Computed values

| compound | symmetry | system | functional | remark | result | experiment |
|---|---|---|---|---|---|---|
| monoclinic hexaindium heptasulfide | P21/m | - | r²SCAN | - | volume 23.4 Å³/atom | volume 22.86 Å³/atom (diffraction) |
| orthorhombic C1 Hf3 N3 Zr1 | Amm2 | - | PET-OMAD-S (machine-learned potential) | - | modulus of rigidity (Hill average) 158.0 GPa; aggregate Young's modulus Y (VRH) 391.2 GPa; maximum zone-centre vibrational frequency of the computational cell 633.7 cm⁻¹; formation energy referenced to the Cmmm phases of Hf4CN3 and Zr4CN3 -7.042 meV/atom | - |
| tetragonal Al3 Au1 Ga2 | P4/nmm | spin-paired calculation | r²SCAN | - | crystallographic density D_x 6.50 g cm⁻³; cohesive energy per atom 3.47 eV/atom; density of states at the Fermi level 0.318 per eV per atom | - |
| wulfenite (lead(II) molybdate) | I41/a | - | r²SCAN | - | electron Fröhlich coupling constant α 4.32; large electron polaron binding energy 167.5 meV; hole Fröhlich coupling constant α 4.40; E_b of the large hole polaron 171.9 meV; optical dielectric constant entering the Fröhlich polaron model 4.91; total (electronic + ionic) dielectric constant used for polaron modeling 28.4 | - |
| rocksalt titanium mononitride | - | under uniaxial strain of +1.6% in the [111] direction | GGA-PBEsol | without LO-TO splitting | highest phonon wavenumber at q = 0 (without LO–TO splitting) 529 cm⁻¹ | - |
| monoclinic Ac1 B2 C2 Th1 | C2/m | (001) slab | r²SCAN | - | surface energy σ 1.20 J/m² | - |
| monoclinic Ge6 Pb3 Si8 Sn3 | Pm | - | PET-MAD-S 1.6 (machine-learned potential) | - | polycrystalline transverse sound velocity 2.453 km s⁻¹; Debye temperature Θ_D from the average sound velocity 274.1 K | - |
| trigonal N3 V1 Zr2 | P-3m1 | - | MACE-MPA-0 (machine-learned potential) | - | lowest zone-centre optic mode frequency (negative when imaginary) 111.5 cm⁻¹ | - |
| cubic Au1 Cl6 Rb2 Rh1 | Fm-3m | - | HSEsol | - | volume 24.4 Å³/atom | - |
| orthorhombic ordered Hf0.25Ti0.75O2 | Amm2 | - | GGA-PBEsol | - | harmonic mean of the directional hole effective masses 1.493 m_e; maximum zone-centre vibrational frequency of the computational cell 774.5 cm⁻¹ | - |
| ReOs | Pmma | - | r²SCAN | - | formation enthalpy -0.09 eV/atom | - |
| tetragonal Al5 Pt1 Ti1 | P4/mmm | - | r²SCAN | - | total magnetic moment per atom 0.00 μB/atom | - |
| K2PtSb2 | Cmcm | - | r²SCAN+rVV10 | - | formation enthalpy -0.42 eV/atom | - |
| cubic Li2 Pd1 Sn1 | F-43m | - | r²SCAN | - | crystallographic density D_x 6.24 g cm⁻³; energy relative to competing phases -28 meV/atom; cohesive energy per atom 3.22 eV/atom; density of states at the Fermi level 0.33 per eV per atom | - |
| orthorhombic Bi2 C1 N2 O2 | Cmce | - | r²SCAN+rVV10 | - | wavenumber of the lowest optical phonon at the Γ point -51 cm⁻¹; maximum zone-center phonon frequency with LO-TO splitting 2044 cm⁻¹ | - |
| Zn3MnTe4 | P-43m | - | HSE | - | calculated minimum direct band gap 2.40 eV | - |
| monoclinic La2 Mg1 O6 Zr1 | C2/m | - | r²SCAN | - | calculated minimum direct band gap 4.79 eV | - |
| orthorhombic Ga2 N1 P1 | Pmc21 | - | WC | - | volume 15.3 Å³/atom | - |
| monoclinic Hg1 Pt4 S5 | C2/c | - | HSE06 with spin-orbit coupling | - | calculated bandgap energy 2.00 eV | - |
| ScInSn2 | P4/mmm | - | r²SCAN | - | formation enthalpy -0.28 eV/atom | - |
| LiOs7Pd2 | P-6m2 | - | GGA-PBE | - | volume 14.4 Å³/atom | - |
| samarium orthoaluminate perovskite | - | - | GGA-PBE | 4f levels left out | calculated bandgap energy 4.83 eV | - |
| TaMoPt4 | Pmmm | - | rev-vdW-DF2 | - | total magnetic moment per atom 0.00 μB/atom | - |
| Rb3(CO3)F | R3m | - | r²SCAN+rVV10 | - | total magnetic moment per atom 0.00 μB/atom | - |